First-principles data

Task: estimate the AM05 result for cubic KVN2 (#227).
Answer: calculated smallest direct gap 0.613 eV

Task: estimate the DFT (r2SCAN) result for tetragonal Ni5B2P (#140).
Answer: states at the Fermi level 0.44 per eV per atom

Task: estimate the DFT (LDA) result for triclinic C9H7N5 (#2) (remark: doubtful).
Answer: hole mass (harmonic mean over directions) 2.938 m_e

Task: estimate the DFT (r2SCAN) result for trigonal Sr6N3H2Cl (#164).
Answer: formation energy -1.07 eV/atom

Q: What does DFT (r2SCAN) give for Cd3SnS4 (I-42m)?
A: The lowest optical phonon at the zone centre (negative if imaginary) is 39.85 cm⁻¹, the mean electronic relative permittivity is 6.230 and the long-wavelength refractive index (mean over directions) is 2.496.

Q: What does DFT (r2SCAN) give for orthorhombic ScMgB4 (#71)?
A: The density is 3.17 g/cm³, the energy above competing phases is 5 meV/atom, the cohesive energy is 5.62 eV/atom and the states at Fermi level is 0.17 per eV per atom.

Task: estimate the r²SCAN+rVV10 result for trigonal Y2CuInO5 (#156).
Answer: reflectance at 589 nm 14.11 %, refractive index at 589 nm 2.147, extinction coefficient at 589 nm 0.307, refractive index at 193 nm 2.402 and extinction coefficient at 193 nm 0.760

Q: What does DFT (PBEsol) give for fluorite ThO2 (under 6 GPa pressure)?
A: The volume is 13.9 Å³/atom.
As measured, ThO2 (Fm-3m) at ambient pressure has a volume of 14.57 Å³/atom (diffraction).